## RbTmO2 (R-3m, hexagonal axes, Z = 3, diffraction)
Measured results
unit cell volume: 198.8 Å³, or 16.57 Å³ per atom

## KSbP2S6 (P21, 20 atoms per cell, 293 K, diffraction)
Measured results
unit cell volume: 492.6 Å³, or 24.63 Å³ per atom

## NaLiS (anti-PbFCl, P4/nmm, 6 atoms per cell)
Measured results
unit cell volume: 105.3 Å³, or 17.55 Å³ per atom

## SrYbCuS3 (Cmcm, Z = 4, powder XRD)
Measured results
unit cell volume: 508.8 Å³, or 21.20 Å³ per atom

## Rb2NiH12S2O14 (P21/c, Z = 2, 293 K, diffraction)
Measured results
unit cell volume: 677.4 Å³, or 10.93 Å³ per atom

## Na2H18SO9 (P4322, 120 atoms per cell, diffraction)
Measured results
unit cell volume: 1114 Å³, or 9.29 Å³ per atom

## FeF3 (Fd-3m, Z = 16, diffraction)
Measured results
unit cell volume: 1101 Å³, or 17.20 Å³ per atom

## BeAu (FeSi type (B20), P213, Z = 4)
Measured results
unit cell volume: 101.7 Å³, or 12.72 Å³ per atom